Calculated properties

We ran HSE06 on monoclinic CuPtS4 in C2/c and found that its theoretical Eg^dir is 0.96 eV.

When rhombohedral PtN2O2 in R-3m (external pressure of 1 GPa) is calculated with HSE06+BSE, the energy of the lowest optically active exciton is 3.296 eV and the n_BSE(589 nm) is 2.436.

When a Zr dopant on a Sc site in orthorhombic CuScHfS4 in Imma is calculated with r2SCAN with HSE06 band edges (remark: further charges may be stable; Its formation energy is below zero at every Fermi level, so either the crystal takes up this defect in bulk, or a competing phase that would limit it isn't listed), the ε(+1/0) − Ev is 0.89 eV and the Ec − ε(+1/0) is 0.01 eV.

We ran r2SCAN on tetragonal Y5SnGe2 in I4/mcm and found that its N(EF) including spin-orbit coupling is 0.65 per eV per atom.

We ran r2SCAN+rVV10 on trigonal SrLaTe2 in P-3m1 and found that its number of electrons in occupied 5d states per La atom is 2.2, its number of electrons in occupied 4f states per La atom is 0.2, its occupied La 4f band centre relative to EF is -2.04 eV, its number of electrons in occupied 5s states per Te atom is 1.7, its occupied Te 5s band centre relative to EF is -12.01 eV and its number of electrons in occupied 5p states per Te atom is 4.9.

We ran r2SCAN+rVV10 on triclinic CuMgZnTe3 in P-1 and found that its elastic shear modulus is 14 GPa and its Young's modulus (Y) is 36 GPa.

We ran r2SCAN on rhombohedral Na4Pu3SbS8 in R-3m and found that its volume is 24 Å³ per atom.

When triclinic C11H10Cl2N2O4 in P-1 is calculated with HSE06, the theoretical band gap is 3.2 eV.

We ran r2SCAN on cubic MgTa in Pm-3m and found that its ρ is 9.30 g/cm3, its energy above the convex hull of competing phases is 686 meV/atom, its crystal binding energy relative to isolated atoms is 4.15 eV atom⁻¹ and its D(EF) is 0.85 per eV per atom.

When tetragonal MgVNi6 in P4/mmm is calculated with r2SCAN, the real part of the dielectric function at 633 nm is -16 and the imaginary part of the dielectric constant at a wavelength of 633 nm is 41.

Measurements on BaNb2O6 (C2221) find a band gap of 3.84 eV (powder, diffuse reflectance). We ran LDA on BaNb2O6 in Pmma and found that its theoretical band gap is 1.9 eV.

When a Zr vacancy defect next to a Ge dopant on a Zr site in baddeleyite (zirconia) is calculated with HSE06 (remark: the host may rearrange around Ge_Zr–v_Zr(0); the host may rearrange around v_Zr(0); v_Zr can rearrange into a lower defect), the binding energy Eb (Ge(Zr)^{×} + v(Zr)^{×} -> (Ge(Zr)-v(Zr))^{×}, positive = bound) is 0.75 eV.

When YPd6Sb in P4/mmm is calculated with PBEsol, the volume is 16 Å³ per atom.

When Mg2VSbO6 in R3 is calculated with r2SCAN, the volume is 11 Å³ per atom.

We ran r2SCAN on the 193Ir Mössbauer effect in rhombohedral FeCoIr3 in R3m and found that its mean isomer shift δ with respect to metallic iridium is 0.49 mm/s.

When hexagonal LiPd(10-11)/tetragonal Sr3SiO5(110) is calculated with r2SCAN+rVV10, the d_min (film–substrate) is 1.79 Å and the potential step due to the interface dipole is 2.28 eV.

We ran r2SCAN with HSE06 band edges on La on Ca's site in Ca3Al2O6 in I4/mmm (site 4e at 0 0 0.18) and found that its 300 K emission peak width (FWHM) for capture of a VBM hole by the 0 charge state is 0.79 eV.

When monoclinic Tl3Ac2PuSe6 in C2/m is calculated with r2SCAN+rVV10, the depth of the opposite-spin VBM below the overall VBM is 0.19 eV and the spin splitting between the conduction band edges is 0.94 eV.

We ran r2SCAN on triclinic Cs2Li2B2P4O15 in P-1 and found that its average volume of cesium atoms by Bader partitioning is 37.7 Å³, its average volume of lithium atoms by Bader partitioning is 3.1 Å³, its average volume of boron atoms by Bader partitioning is 1.1 Å³, its average volume of phosphorus atoms by Bader partitioning is 2.9 Å³ and its average volume of oxygen atoms by Bader partitioning is 16.4 Å³.

When BiGaTeO6 in P312 is calculated with r2SCAN (remark: signs depend on the cell's orientation), the second-harmonic generation coefficient d22 is -1.12 pm/V.

When orthorhombic BaYFe2O5 in Pmma is calculated with r2SCAN+U, the m*_DOS (electrons) is 1.3 m₀, the conduction-band effective DOS at 300 K is 3.7e+19 cm^-3, the energy separation to the next conduction band of the same spin is 0.27 eV, the hole effective mass is 8.9 m₀, the hole density-of-states effective mass is 13 m₀ and the NV (300 K) is 1.2e+21 cm^-3.

When monoclinic Pb2CuCl6 in P21/c is calculated with r2SCAN+U+rVV10, the Cu local moment is 0.59 Bohr magnetons.

When orthorhombic CsLuMnS3 in Cmcm is calculated with r2SCAN, the Neel temperature is 132 K, the TMF is 324 K, the paramagnetic Curie–Weiss temperature is -408 K, the magnon band width is 39 meV, the largest spin-wave velocity is 24 km/s and the minimum spin-wave velocity is 0.70 km/s.

When trigonal SnW4S3Se7 in P3m1 (using the SnPt4S3Se7 cell parameters) is calculated with rVV10 (remark: without LO-TO splitting), the top zone-centre optical mode is 278 cm^-1.